First-principles data

| Formula | Space group | Theory | Estimated energy of the first Ce³⁺ 4f–5d absorption band [eV] |
|---|---|---|---|
| tetragonal LiYAlPN4 | I-4 | PBEsol ΔSCF, scaled to measurement | 2.61 |
| rhombohedral CaGeF6 | R-3 | PBEsol ΔSCF, scaled to measurement | 4.52 |
| cubic Ca3Y2Si3O12 | Ia-3d | r2SCAN+U ΔSCF, scaled to measurement | 2.65 |
| Ba4Lu3HO7I2 | I4mm | PBEsol ΔSCF, scaled to measurement | 2.43 |